Simulation summary

[r2SCAN+rVV10] KHICl in Pm: calculated energy gap = 4.44 eV
[PBEsol] FePb in Cmmm: calculated energy gap = 0.00 eV
[r2SCAN] LaTiO2N in P2_1: calculated energy gap = 1.58 eV
[HSE12] CdZn3O4 in P-4m2: calculated energy gap = 2.30 eV; vs lab value: CdZn3O4 (alloy, P63mc): band gap = 2.46 eV (film, near-band-edge luminescence)